{"formula": "Y3IrO7", "sg": "Cmcm, orthorhombic", "xc": "hybrid DFT (HSE06)", "calculated bandgap [eV]": 1.67}
{"formula": "ZrCoGe", "sg": "Pnma", "case": "+2% uniaxial strain along [010], other dimensions held", "xc": "hybrid DFT (HSE06)", "calculated bandgap [eV]": 0.00}
{"formula": "Cs4K2Rb2Se3S", "sg": "Fmm2, orthorhombic", "xc": "DFT-PBEsol", "calculated bandgap [eV]": 1.81}
{"formula": "Hf3ZrC2S2", "sg": "P3m1, trigonal", "xc": "DFT (r2SCAN)", "calculated bandgap [eV]": 0.00}
{"formula": "HfMo2N3", "sg": "P6_322, hexagonal", "case": "(10-10) slab, 13.0 Å film", "xc": "WC", "calculated bandgap [eV]": 0.00}
{"formula": "alpha-uranium trioxide", "sg": "P-3m1, trigonal", "xc": "G0W0 with spin-orbit coupling", "calculated bandgap [eV]": 3.13, "experiment": "UO3 (P-3m1): band gap 2.26 eV (film, UV-vis spectroscopy)"}
{"formula": "SrSn2Se4", "sg": "Fdd2, orthorhombic", "xc": "PBE0", "remark": "it relaxed far from the starting structure", "calculated bandgap [eV]": 2.70}
{"formula": "CaCuMnTe3", "sg": "P2_1/m, monoclinic", "xc": "hybrid DFT (HSE06)", "calculated bandgap [eV]": 0.00}
{"formula": "Mg2VI6", "sg": "P-31m, trigonal", "xc": "rVV10", "calculated bandgap [eV]": 1.45}
{"formula": "In3AsP2", "sg": "Imm2, orthorhombic", "xc": "hybrid DFT (HSE06)", "calculated bandgap [eV]": 0.98}
{"formula": "Cs2RbK6P3", "sg": "P-3m1", "xc": "LAK", "calculated bandgap [eV]": 1.90}
{"formula": "LiGaV4O8", "sg": "I-4, tetragonal", "xc": "hybrid DFT (HSE06)", "calculated bandgap [eV]": 2.71}
{"formula": "TlGaO3", "sg": "P63/mmc", "xc": "G0W0 with spin-orbit coupling", "calculated bandgap [eV]": 1.70}
{"formula": "Eu2(CN2)F2", "sg": "P-3m1", "xc": "hybrid DFT (HSE06)", "calculated bandgap [eV]": 2.18}
{"formula": "Ba4RhCuZn2", "sg": "P-6m2, hexagonal", "xc": "r2SCAN+rVV10", "calculated bandgap [eV]": 0.00}
{"formula": "CuAgSi2N2O2", "sg": "Pm, monoclinic", "xc": "PBEsol+D3(BJ)", "calculated bandgap [eV]": 1.10}
{"formula": "zircon-type scandium phosphate", "xc": "AM05", "calculated bandgap [eV]": 4.66, "experiment": "band gap 7.2 eV"}
{"formula": "perovskite KVF3", "sg": "Pm-3m", "xc": "hybrid DFT (HSE06)", "calculated bandgap [eV]": 3.70}
{"formula": "La3Ta2N5S2", "sg": "I4/mmm", "xc": "hybrid DFT (HSE06)", "calculated bandgap [eV]": 1.07}
{"formula": "AgAu3Zn", "sg": "P-1, triclinic", "xc": "hybrid DFT (HSE06)", "calculated bandgap [eV]": 0.00}
{"formula": "Bi2OSe2", "sg": "P4/nmm, tetragonal", "xc": "G0W0 with spin-orbit coupling", "calculated bandgap [eV]": 0.65}
{"formula": "PbSn3Se4", "sg": "Cmmm, orthorhombic", "xc": "r2SCAN+rVV10", "calculated bandgap [eV]": 0.00}
{"formula": "Ca3La2Sb3O14", "sg": "C2/m, monoclinic", "xc": "hybrid DFT (HSE06)", "calculated bandgap [eV]": 0.00}
{"formula": "Zn4AsP7", "sg": "P1, triclinic", "xc": "DFT (r2SCAN)", "calculated bandgap [eV]": 1.50}
{"formula": "bismuth thiophosphate (BiPS4)", "sg": "Ibca, orthorhombic", "xc": "rVV10", "calculated bandgap [eV]": 1.38}
{"formula": "GaSiO3", "sg": "P-31m, trigonal", "xc": "DD-r2SCANH", "calculated bandgap [eV]": 7.05}
{"formula": "LiTlCl4", "sg": "C2/m, monoclinic", "xc": "hybrid DFT (HSE06)", "calculated bandgap [eV]": 3.25}
{"formula": "Hg2Mn2S3Te", "sg": "Pm, monoclinic", "case": "on the lattice of Pb2Mn2S3Te", "xc": "HSEsol", "calculated bandgap [eV]": 0.72}
{"formula": "BeHg4S5", "sg": "P3m1, trigonal", "xc": "hybrid DFT (HSE06)", "calculated bandgap [eV]": 0.67}
{"formula": "Na23AuSi12O36", "sg": "P1", "xc": "hybrid DFT (HSE06)", "calculated bandgap [eV]": 5.23}
{"formula": "In2AlGaB2N6", "sg": "P1, triclinic", "case": "at 1.5 GPa", "xc": "hybrid DFT (HSE06)", "calculated bandgap [eV]": 2.80}
{"formula": "Na2NiVS4", "sg": "P-1, triclinic", "xc": "hybrid DFT (HSE06)", "calculated bandgap [eV]": 1.85}